First-principles data

SrRuGe₃ in I4mm, tetragonal by PBEsol (remark: without LO-TO splitting) → highest zone-center phonon frequency 262 cm-1
Ca2IrB in R3m by r2SCAN+rVV10 → net magnetic moment 0.0 μB/atom
SrCu2O2 in I41/amd, at 300 K by r2SCAN → cubic forces at classical thermal displacements percent of harmonic 24, four phonon percent of heat carrying phonons scattering 19, tunnelling percent of conductivity 13
NbRhTe2 in P21/c by r2SCAN+rVV10 → nearest neighbours (Rh–Te) 2.60 Å, nearest neighbours (Rh–Nb) 2.73 Å
Cd4SeTe3 in Cm by PBEsol → volume 32 Å³/atom
VCo₁₅Ni₄ in P4/mmm, tetragonal by r2SCAN → field gradient Vzz (V) -0.66 ×10²¹ V/m², field gradient's asymmetry (V) 0.00, quadrupole coupling size (V) 0.825 MHz, highest NQR line (V) 0.177 MHz
NbPd₆Te in P4/mmm, tetragonal by r2SCAN → wavelength (dip in reflectance) 480 nm, reflectance (dip in reflectance) 54 %
CuZn3InS5 in P1, (02-1) surface, ending in CuZn3InS4 over S, from the bulk band edges by r2SCAN → surface ionization energy 5.5 eV
Ag2CdZrS4 in I-42m by PET-MAD-S 1.6+D3(BJ) (machine-learned potential) → lowest optical phonon at the zone centre (negative if imaginary) 35.09 cm⁻¹
Tb₂NiAs₂ in P6₃/mmc, hexagonal by r2SCAN → unscreened plasma energy of free electrons 2.13 eV, least unscreened plasma energy over polarisations 1.64 eV, lowest plasmon 16.61 eV, sunlight absorbed by an opaque piece 57 %, daylight through a 10 nm film 34 %, width of hyperbolic range 0.13 eV
GaAl2(PO4)3 in C2 by G₀W₀@r2SCAN, before the exciton → computed band gap by G0W0, before the exciton 9.11 eV
TiB₂ on InP(110) by r2SCAN with HSE06 band edges (remark: this method failed a lab check: a barrier's change between two contacts on one III–V crystal; this method failed a lab check: a barrier's change between two nitrides or other such compounds on Si or Ge) → electron barrier 0.399 eV, hole barrier 0.937 eV
Sr₂BN₂I in P2₁/m, monoclinic by r2SCAN → volume 24 Å³/atom; vs experiment: volume 23.97 Å³/atom (diffraction)
La₂Al₂Si in Cmcm, orthorhombic by r2SCAN → volume 26 Å³/atom
Y₆ZnSn₂ in P6̄2m, hexagonal by r2SCAN → shear modulus 37.0 GPa, Young's modulus 92.0 GPa, Poisson ratio 0.24, density 5.44 g/cm³, hydrostatic bulk modulus 59.0 GPa, universal anisotropy index 0.42
Pd₅ZnSe in P4/mmm, tetragonal, holes in the valence band by HSE06+SOC → highest power factor over relaxation time (300 K) 3.3 ×10¹⁰ W/(m K² s), highest power factor over relaxation time (600 K) 13 ×10¹⁰ W/(m K² s), highest power factor over relaxation time (900 K) 28 ×10¹⁰ W/(m K² s)
Rb₂Ga₂P₂S₉ in Pmn2₁, orthorhombic by r2SCAN+rVV10 → energy above hull 0.0 meV/atom, cohesive energy 3.67 eV/atom, density 2.72 g/cm³
LaRh6Si4 in P-6m2 by r2SCAN → reflectance (450 nm) 48 %, reflectance (550 nm) 53 %, reflectance (633 nm) 56 %, reflectance (650 nm) 57 %
Ga2Al2GeO8 in C2/m by Boltzmann equation in r2SCAN → share of the lattice thermal conductivity that is tunnelling between modes at 300 K by the Boltzmann equation in r2SCAN 1.51 %, ratio of the best direction's lattice thermal conductivity to the worst's at 300 K by the Boltzmann equation in r2SCAN 2.62, lattice thermal conductivity in its worst direction at 300 K by the Boltzmann equation in r2SCAN 13.44 W/(m K), mean width of the phonons, as a share of their frequency, at 300 K by the Boltzmann equation in r2SCAN 0.99 %, mean lattice thermal conductivity in r2SCAN at 300 K 22.3 W/(m K)
Cu₄In₃GaO₈ in P2/m, monoclinic, neutral Inᵢ, 32-atom cell, from the pure elements by HSE06 (remark: doubtful: it includes the strain energy of another functional's geometry) → formation energy 4.1 eV
CsBiSiS₄ in P2₁/c, monoclinic by r2SCAN+rVV10 → rms displacement along one axis at 0 K (Cs) 0.052 Å, rms displacement along one axis at 0 K (Bi) 0.038 Å, rms displacement along one axis at 0 K (Si) 0.050 Å, rms displacement along one axis at 0 K (S) 0.057 Å
EuAl₂Te₄ in P4/nbm, tetragonal by r2SCAN+rVV10 shifted to the HSE06 gap → refractive index at 589 nm (across c) 2.59, refractive index at 589 nm (along c) 2.77
β-Si₃N₄ in P6₃/m, hexagonal, (Va(Si) + C(Si)) complex by PBE0 (remark: the host may rearrange around C_Si–v_Si(-1); C_Si–v_Si can rearrange into a lower defect) → transition level above valence band (0/-1) 1.95 eV
CoCrO₄ in Cmcm, orthorhombic, at 600 K by r2SCAN+U → median free path (heat carriers) 13 nm, median speed (heat carriers) 3.1 km/s, median lifetime (heat carriers) 3.9 ps